First-principles data

Compound  Symmetry  Case  Theory  Remark  Result  observed
YSnP2  R-3m  -  linear response in r2SCAN  -  electron-phonon mass enhancement parameter λ 0.56  -
LiAlS2 (lithium aluminum disulfide)  Pna21  -  PBE0  -  atomic volume 19.9 Å³/atom  -
Ni7Zn9  P4/mmm  -  DFT (r2SCAN)  -  mass density 8.77 g/cc; signed distance to the hull of all other phases (positive above) 19 meV atom⁻¹; cohesive energy E_c 3.08 eV/atom; N(E_F) 0.37 per eV per atom  -
PdAsP  P-1  -  r2SCAN+rVV10  -  atomic volume 18.2 Å³/atom  -
rock salt sodium fluoride  -  -  DFT (PBEsol)  doubtful  average κ_L at 300 K 15.88 W/m·K; average lattice thermal conductivity of the isotopically pure crystal at 300 K 15.88 W/m·K  thermal conductivity = 21.1 W/(m K) (single crystal, 298 K)
HfZr3N4  P-6m2  -  DFT (PBEsol)  -  wavenumber of the lowest-lying optical phonon at the Brillouin zone centre (negative if imaginary) 107.7 cm-1; 300 K lattice-scattering resistivity in the basal plane 27.52 μΩ cm; phonon-limited resistivity along the c axis at 300 K 7.379 μΩ cm; electron-phonon coupling constant λ 0.354; mean free path of electrons at 300 K 9.400 nm  -
KNiRuO4  P-1  -  r2SCAN+U  -  atomic volume 14.0 Å³/atom  -
wurtzite zinc sulphide  P63mc  -  AM05  -  wavenumber of the lowest-lying optical phonon at the Brillouin zone centre (negative if imaginary) 70.71 cm-1  -
Cr2F5 (chromium(II,III) fluoride)  Imma  -  DFT (PBE)  -  atomic volume 16.6 Å³/atom  Cr2F5 (C2/c): volume = 12.85 Å³/atom (diffraction)
BaPd2P2  I4/mmm  -  DFT (PBEsol)  -  mass density 7.477 g/cc; nearest-neighbor distance averaged over all atoms 2.587 Å; lattice parameter a 4.322 Å; mean bond length between the Ba site and its 16 nearest neighbours 3.268 Å  -
Ca2PCl  R-3m  -  hybrid DFT (HSE06)  -  theoretical direct band gap 2.55 eV  -
Si: the Si(001) surface with 1 Cl, 1 P, 1 Si and 2 H added, structure 012ee7  -  -  DFT (r2SCAN)  -  energy relative to the initial configuration -0.38 eV  -
Ca3CoScO6  R-3c  -  r2SCAN, harmonic  -  ratio of the frequencies just above and just below the lowest phonon gap in r2SCAN (1 for a gapless spectrum) 1; highest r2SCAN phonon frequency 670 cm-1; lowest optical phonon frequency ω_opt(Γ) in r2SCAN (< 0 if imaginary) 165 cm-1; average vibrational frequency of Ca (r2SCAN) 226 cm-1; one-dimensional root-mean-square displacement of calcium at 298 K from r2SCAN 0.072 Å; one-dimensional root-mean-square displacement of calcium at 0 K from r2SCAN 0.0452 Å  -
zinc blende mercury(II) oxide  -  without spin polarization  DFT (PBE)  -  mass density 9.70 g/cc; cohesive energy E_c 1.82 eV/atom; N(E_F) 0.08 per eV per atom  HgO (Pnma): density = 11.14 g/cm³ (298 K), cohesive energy = 401.32 kJ/mol (enthalpy of atomisation at 298.15 K)
KHTe  Amm2  -  r2SCAN+rVV10  -  enthalpy of formation -0.59 eV/atom  -
Cs2ScInBr6  I4/m  -  r2SCAN+rVV10  -  total magnetic moment per atom 0.00 Bohr magnetons per atom  -
PuZn2  Fd-3m  -  DFT (r2SCAN)  -  mass density 11.04 g/cc; signed distance to the hull of all other phases (positive above) 41 meV atom⁻¹; cohesive energy E_c 2.34 eV/atom; N(E_F) 0.71 per eV per atom  density = 10.54 g/cm³ (Cu2Mg type, X-ray density)
MoP2 (molybdenum diphosphide)  Cmc21  wavelength: 633, thickness: 10  DFT (r2SCAN)  -  smallest principal value of ħω_p 1.80 eV; spectral reflectance at 633 nm 47 %; localised surface plasmon Q factor (−ε_1/ε_2) for 633 nm light 0.00; CIELAB lightness 75; a* -1; CIELAB yellow-blue coordinate b* 1  -
InGaP2  P3m1  under uniaxial strain of +1.2% in the [0001] direction  PW91  -  theoretical smallest direct gap 0.417 eV  unstrained InGaP2 (alloy, F-43m): band gap = 1.9 eV (295 K)
gamma-manganese(II) sulfide  -  -  hybrid DFT (HSE06)  -  theoretical direct band gap 3.93 eV  -
MgGeN2  R-3m  -  DFT (r2SCAN)  -  theoretical energy band gap 2.99 eV  MgGeN2 (Pna21): band gap = 4.28 eV (film, optical transmittance)
BaPbW2O8  P2  -  DFT (r2SCAN)  -  enthalpy of formation -2.42 eV/atom  -
LaIrP(110) slab  I41md  4.4 Å thin film  DFT (r2SCAN)  -  electronic density of states near the Fermi level (within about 0.2 eV) 0.581 states/eV per atom  -
O3-NaScO2  R-3m  at 4 GPa  DFT (PBEsol)  -  atomic volume 11.1 Å³/atom  NaScO2 (R-3m) at ambient pressure: volume = 11.77 Å³/atom (diffraction)
thiospinel CuIr2S4  Fd-3m  -  DFT (r2SCAN)  -  total magnetic moment per atom 0.00 Bohr magnetons per atom  -
Cd(IO3)2 (cadmium iodate)  P3  -  DFT (r2SCAN)  -  atomic volume 16.0 Å³/atom  Cd(IO3)2 (P212121): volume = 15.86 Å³/atom (diffraction)
CaMgIn  Pnma  -  r2SCAN, from the optical spectrum  -  ħω_p (Drude) 3.47 eV  -
In2AlSb3  I-4m2  -  DFT (PBEsol)  -  bulk modulus 46 GPa  -
As4S7  C2/m  -  r2SCAN+D4  -  total magnetic moment per atom 0.00 Bohr magnetons per atom  -
MgAgSb  F-43m  -  DFT (r2SCAN)  -  resistivity ρ at 300 K 33.0 μΩ cm  -
Ti3Mo3C2P4  P-3m1  -  DFT (r2SCAN)  -  enthalpy of formation -0.69 eV/atom  -
Sc2NiSi2  Immm  -  DFT (r2SCAN)  -  atomic volume 16.1 Å³/atom  -